Calculated properties

## orthorhombic C1 Nb1 Si1 W1 [Pmm2, No. 25]
PET-MAD-S 1.6 (machine-learned potential) results
lowest ω_opt(Γ) (< 0 if imaginary): 144.0 cm-1

## trigonal Ga1 O6 Sb1 Te1 [P312, No. 149]
DFT-LDA results
remark: doubtful: it relaxed to a cell whose proportions differ from the given one's by over 8%
lowest ω_opt(Γ) (< 0 if imaginary): 73.29 cm-1
direction-averaged optical dielectric constant: 5.966
long-wavelength refractive index n∞ averaged over polarisation directions: 2.442

## β-PtO2 [Pnnm, No. 58], uniaxial [001] strain of -4.5%, laterally clamped
WC results
lowest ω_opt(Γ) (< 0 if imaginary): 181.2 cm-1

## orthorhombic Au1 Sr2 [Pnnm, No. 58], +2.4% (010) biaxial strain
r²SCAN results
lowest ω_opt(Γ) (< 0 if imaginary): 18.29 cm-1

## cubic Rh1 Sn2 [Fm-3m, No. 225]
GGA-PBEsol results
lowest ω_opt(Γ) (< 0 if imaginary): 143.3 cm-1
electron-phonon interaction constant lambda: 0.440
mean free path of electrons at 300 K: 9.245 nm

## ZrRh3Ge2 [P63/mmc]
MACE-MPA-0 (machine-learned potential) results
lowest ω_opt(Γ) (< 0 if imaginary): 63.07 cm-1

## tetragonal Ag1 I4 Tl1 [I-4, No. 82], under an applied pressure of 3 GPa
r2SCAN+D3(BJ)-ATM results
lowest ω_opt(Γ) (< 0 if imaginary): 32.14 cm-1

## smithsonite (ZnCO3), -1% (11-20) biaxial strain
r²SCAN results
lowest ω_opt(Γ) (< 0 if imaginary): 152.1 cm-1
average lattice thermal conductivity at 300 K: 5.895 W m⁻¹ K⁻¹
lattice thermal conductivity κ⊥ (normal to c) at 300 K: 5.800 W m⁻¹ K⁻¹
κL along the c axis at 300 K: 6.085 W m⁻¹ K⁻¹
direction-averaged lattice contribution to the thermal conductivity at 300 K with every element isotopically pure: 5.990 W m⁻¹ K⁻¹
expt.: ZnCO3 (R-3c): thermal conductivity = 3.31 W/(m K) (polycrystal, 99% dense, 308 K, measured on a machined disk); unstrained ZnCO3 (smithsonite, R-3c): thermal conductivity = 2.56 W/(m K) (298 K)